Calculated properties

Crystal & Space group & Case & Theory & Remark & Highest optical phonon frequency at Γ [cm⁻¹] & experiment \\
\hline
HfSnC$_{6}$ & No. 186 & - & r²SCAN & without LO-TO splitting & 1966 & - \\
BaSrZrO$_{4}$ & No. 107 & - & r²SCAN & without LO-TO splitting & 570 & - \\
Zr2AuAl3 & R-3m & - & GGA-PBEsol & without LO-TO splitting & 470 & - \\
Li2SnF6 & P-31m & - & r²SCAN & without LO-TO splitting & 572 & - \\
Cd$_{5}$S$_{2}$Se$_{2}$Te & No. 119 & - & GGA-PBEsol & without LO-TO splitting & 263 & - \\
Ag$_{2}$CdSnS$_{2}$Se$_{2}$ & No. 42 & - & PET-OMAD-S (machine-learned potential) & without LO-TO splitting & 307 & - \\
La$_{2}$Cu$_{2}$O$_{2}$TeS & No. 99 & - & r²SCAN & without LO-TO splitting & 440 & - \\
zinc blende ZnSe & - & - & LDA & without LO-TO splitting & 219 & highest zone-centre phonon = 205 cm⁻¹ (zinc blende, powder, 300 K, Raman scattering) \\
Ti3Au & Pm-3m & on the lattice of Ti3Cu & MACE-MPA-0 (machine-learned potential) & without LO-TO splitting & 262 & - \\
SrPd$_{2}$In & No. 194 & uniaxial strain ε = -0.5% along [11-20] & PET-OMat-S (machine-learned potential) & without LO-TO splitting & 173 & - \\
Ca$_{2}$ZnGe & No. 225 & - & r²SCAN & without LO-TO splitting & 196 & - \\
Ni$_{8}$Ir & No. 139 & - & r²SCAN & without LO-TO splitting & 285 & - \\
Sn$_{4}$Se$_{3}$Te & No. 166 & - & GGA-PBEsol & without LO-TO splitting & 157 & - \\
Nb$_{5}$WMn$_{4}$ & No. 123 & - & SevenNet-0 (machine-learned potential) & without LO-TO splitting & 253 & - \\
NaGaSi$_{2}$O$_{6}$ clinopyroxene & - & - & r²SCAN & without LO-TO splitting & 1062 & - \\
Na$_{8}$SnSb$_{4}$ & No. 227 & - & r²SCAN+rVV10 & without LO-TO splitting & 201 & - \\
Cd$_{3}$ZnTe$_{4}$ & No. 12 & - & PET-OMAD-S (machine-learned potential) & without LO-TO splitting & 126 & - \\
In$_{3}$AlSb$_{2}$As$_{2}$ & No. 160 & - & PET-OMat-S (machine-learned potential) & without LO-TO splitting & 330 & - \\
chalcopyrite CuGaSe2 & I-42d & +1.6% uniaxial strain along [100] & CHGNet 0.3.0+D3(BJ) (machine-learned potential) & without LO-TO splitting & 212 & unstrained CuGaSe2 (chalcopyrite, I-42d): highest zone-centre phonon = 273 cm⁻¹ (single crystal, E mode, Raman) \\
WTaNbRu$_{3}$ & No. 99 & - & GGA-PBEsol & without LO-TO splitting & 201 & - \\
NaScPb$_{2}$O$_{6}$ & No. 146 & - & MACE-MPA-0 (machine-learned potential) & without LO-TO splitting & 588 & - \\
RuPSe & No. 14 & (001) biaxial strain, ε = +2.25% & PET-OMat-S (machine-learned potential) & without LO-TO splitting & 352 & - \\
SrAgSi3 & I4mm & - & GGA-PBEsol & without LO-TO splitting & 354 & - \\
GdZnAsO & No. 166 & - & SevenNet-0 (machine-learned potential) & without LO-TO splitting & 401 & - \\